Computed values

crystal; space group; case; theory; remark; result; experiment
c-BP; -; biaxially strained by +1.5% in the (001) plane; PBE0; -; theoretical band gap 2.5 eV; unstrained BP (adamantine, F-43m): band gap 2.0 eV (300 K)
rhombohedral GdInSe₂; R3̄m; -; r2SCAN+rVV10; -; formation energy -1.5 eV per atom; -
rock-salt LiCl; Fm3̄m; -; PBE+D2; -; hole mass (harmonic mean over directions) 1.143 m_e; -
Lu2BiCl2; P-3m1; -; r2SCAN+rVV10, for the best-conducting or the mean polarisation; -; "photon energy at which transitions between bands give an ε2 of 1 for the best-conducting or the mean polarisation 0.67 eV; energy of the lowest plasmon for the best-conducting or the mean polarisation 6.80 eV"; -
rhombohedral CdCuSe₂; R3m; -; PBE; -; lowest optical phonon at the zone centre (negative if imaginary) 37.25 cm⁻¹; -
rhombohedral Eu₃Pd₂; R3̄; -; r2SCAN; -; "largest atomic moment 6.86 μB; magnetisation 1.83 T; size of the spin polarisation at Fermi level 36 %; lead of parallel spins over the best other order 9 meV per magnetic atom"; -
hexagonal CdTe; P6₃mc; -; r2SCANh; -; theoretical smallest direct gap 1.844 eV; CdTe (P63mc): band gap 1.47 eV (film, UV-Vis absorption)
MoTe₂:Nb (N_Nb = 10^19.4 cm⁻³, T_growth = 675 °C, anion share = 0.1); -; -; VASP (PBEsol with hybrid band edges); in holes, at the solubility limit; log10 of the doping limit per cm³ 20.70; -